Measured properties

C18H16Cl2N4Pd (P-1, 41 atoms per cell, 100 K, diffraction) was studied experimentally, and its unit cell volume equals 428.7 Å³.
As measured, NbO2 (rutile, P42/mnm, Z = 2, high-temperature form) is found to have a unit cell volume of 71.2 Å³.
Nd2CuO4 (I4/mmm, Z = 2, 20 K, diffraction) was studied experimentally, and its unit cell volume equals 188.3 Å³.
As measured, LiMoPO6 (Pbcn, Z = 8, 293 K, diffraction) is found to have a unit cell volume of 944.8 Å³.
Pd2Al3 (P-3m1, Z = 1) was studied experimentally, and its unit cell volume equals 79.05 Å³.
As measured, LiTaO3 (R3c, hexagonal axes, 30 atoms per cell, single crystal) is found to have a unit cell volume of 315.1 Å³.
As measured, Fe3O4 (Fd-3m, Z = 8, powder, X-ray diffraction) is found to have a unit cell volume of 591.6 Å³.
As measured, SmRh3B2 (hexagonal CeCo3B2-type, P6/mmm, 6 atoms per cell, single crystal, 293 K, single-crystal XRD) is found to have a unit cell volume of 80.05 Å³.
As measured, Ga2TeSe2 (I41md, Z = 4, diffraction) is found to have a unit cell volume of 565.2 Å³.
Pb5Cl(AsO4)3 (H5_7 type, P63/m, 42 atoms per cell) was studied experimentally, and its unit cell volume equals 672.1 Å³.
CrSe (NiAs type, P63/mmc, Z = 2, 298 K) was studied experimentally, and its unit cell volume equals 71.88 Å³.
As measured, Sr5Al9 (R-3m, hexagonal axes, 42 atoms per cell, diffraction) is found to have a unit cell volume of 1070 Å³.